- hexagonal SnCuHf (P63/mmc): r²SCAN V/N 18.1 Å3/atom
- Y2SiO4(CO3) (P-1): r²SCAN V/N 11.4 Å3/atom [experiment: volume 11.28 Å³/atom (diffraction)]
- monoclinic InS (indium monosulfide) (C2/m): optB86b-vdW energy per unit area required to peel a layer from the bulk 29.0 meV Å⁻²
- orthorhombic CrLiSiO4 (Imma): r2SCAN+U V/N 8.9 Å3/atom
- AlScO3 (P3m1), sheet, 2 layers: MACE-MPA-0+D3(BJ) (machine-learned potential) cleavage energy Ecl 1.20 J m⁻²
- BaCuP7 (P21): r²SCAN density 3.04 g/cm3, E_compound − E_competing phases 102 meV/atom, energy of cohesion 3.65 eV atom⁻¹
- trigonal MgSb2Po2I4 (P3m1): HSE06+D3 V/N 34.5 Å3/atom
- rhombohedral TlSbTe2 (thallium antimony telluride) (R-3m): r2SCAN+rVV10 magnetization M 0.00 Bohr magnetons per atom
- tetragonal Al3NaP2Se2 (P-4m2): r2SCAN+rVV10 enthalpy of formation -0.94 eV atom⁻¹
- hexagonal close-packed lutetium: GGA-PBE V/N 29.1 Å3/atom [experiment: volume 29.69 Å³/atom (diffraction)]
- monoclinic SOCl2·H2O (P21): r2SCAN+D4 E_compound − E_competing phases 48 meV/atom
- hexagonal CoKO2 (P63/mmc): r2SCAN+rVV10 magnetization M 0.00 Bohr magnetons per atom
- trigonal K2SO4 (potassium sulphate) (P-3m1): GGA-PBE enthalpy of formation -1.85 eV atom⁻¹ [experiment: K2SO4 (arcanite, Pnma): formation enthalpy -1437.8 kJ/mol (298 K)]
- wurtzite gallium nitride (P63mc), lattice fixed to that of AlN: PBE0 calculated direct gap Eg,dir 4.591 eV [experiment: unstrained GaN (hexagonal, P63mc): band gap 3.45 eV]
- rhombohedral NaBeF3 (sodium trifluoroberyllate) (R3): r2SCAN+rVV10 frequency of the lowest Γ-point optical mode -49 1/cm, highest zone-centre vibrational frequency including the LO shift 1100 1/cm
- α-spodumene (AlLiSi2O6): r²SCAN V/N 9.7 Å3/atom [experiment: volume 9.76 Å³/atom (298 K, diffraction)]
- cubic Rb4Br3F (Pm-3m): revPBE calculated energy gap 3.85 eV
- rhombohedral Bi (R-3m): GGA-PBE (remark: doubtful: the k-mesh, or the interpolation on it, may be too coarse) electronic density of states near the Fermi level (within about 0.2 eV) 0.055 states/eV per atom
- tetragonal RhLaAs (I41md): r²SCAN magnetization M 0.00 Bohr magnetons per atom
- zinc-blende mercury sulfide: GGA-PBEsol (remark: without LO-TO splitting) highest Γ-point phonon frequency 171 1/cm [experiment: HgS (F-43m): highest zone-centre phonon 177 cm⁻¹ (film, optical spectra)]
- VS2 (vanadium disulfide), nanosheet, bilayer, 180° twist, S on top of S: PBE+D3(BJ) electronic density of states near the Fermi level (within about 0.2 eV) 0.401 states/eV per atom, spin polarisation of the electronic states near the Fermi level -24.26 %, largest atomic spin magnetic moment 0.805 μB, bilayer E_bind per unit area 0.383 J m⁻²
- hexagonal NbAs (niobium arsenide) (P63/mmc): GGA-PBEsol lowest ω_opt(Γ) (< 0 if imaginary) 156.1 1/cm
- PtPb3 (R-3): r²SCAN V/N 27.8 Å3/atom
- tetragonal NbCoLa2S6 (P4/mmm): GGA-PBEsol electronic density of states near the Fermi level (within about 0.2 eV) 0.632 states/eV per atom, spin polarisation of the electronic states near the Fermi level 16.48 %
- trigonal ZnCdSe2 (P3m1): rSCAN V/N 25.6 Å3/atom
- tetragonal Ga2LiNaTe4 (I-4): r2SCAN+rVV10 V/N 31.7 Å3/atom
- tetragonal TcBaSi (P4/nmm): GGA-PBE magnetization M 0.00 Bohr magnetons per atom
- NaBaAlH6 (F-43m): r²SCAN magnetization M 0.00 Bohr magnetons per atom
- monoclinic PaRb2F7 (C2/c): r2SCAN+rVV10 magnetization M 0.00 Bohr magnetons per atom
- MnFeCl4 (P21212): a study of an altermagnet's splitting in HSE06 (with r2SCAN+U's k-mesh correction) (remark: from a coarse k-mesh) mean AM spin splitting at the HSE06 level 0.065 eV
- rhombohedral TcNiBa2O6 (R-3m): r2SCAN+U (remark: the magnetic order is undecided) magnetization M 0.30 Bohr magnetons per atom
- Eu2PtN2 (I4/mmm): r²SCAN V/N 16.4 Å3/atom